First-principles data

compound; symmetry; case; experimental value; theory; V/N [A^3/atom]
SrBiS₂Cl; C2/m; -; -; HSE06; 30
Tl2PdI2Cl2; Pmm2; -; -; r²SCAN+rVV10; 34
TiVN₂; P2/c; -; -; r2SCAN; 9
YPtIn₂; Cmcm; -; -; r2SCAN; 22
LaGdAu₂Ge₂; P3m1; -; -; r2SCAN; 23
MgV₂Co₃Sb₃; Imm2; -; -; r2SCAN; 16
Hf₄CO₃; P4/mmm; -; -; MACE-MPA-0 (machine-learned potential); 12
Ba₄InNbO₈; Cmmm; -; -; HSE06; 16
Lu₅Si₃O; I4/mcm; -; -; r2SCAN; 20
CsCl-type YCu; -; -; -; optB86b-vdW; 20
LSO (Lu₂SiO₅); -; -; volume 12.84 Å³/atom (293 K, diffraction); r2SCAN; 13
CdGeAs₂; P4̄m2; -; -; r2SCAN; 25
SrBON; P2₁/c; -; volume 12.76 Å³/atom (diffraction); r2SCAN; 13
MgZnSe2; P-4m2; -; -; LAK; 25
Ti₄Ni₃; P6/mmm; -; -; MACE-MPA-0 (machine-learned potential); 14
C₅H₄; Cm; -; -; rev-vdW-DF2; 8
La₃MgGa₂; P3̄m1; -; -; r2SCAN; 28
Zn₃HgSe₄; Pmm2; Pmm2 atomic arrangement; -; HSE06; 25
Re₅Ga; Cmmm; under biaxial strain of -3% in the (100) plane; -; PBEsol; 14
TiFeCoGa; F4̄3m; -; -; PBEsol; 12
ScTa5; Cmmm; at 1 GPa; -; PET-OMAD-S (machine-learned potential); 18
CaZr₅C₃; P3̄; -; -; r2SCAN; 20
La₃AlC; Pm3̄m; -; -; HSE06; 29
Pt₂PbSi₂; P6₃/mmc; -; -; r2SCAN; 19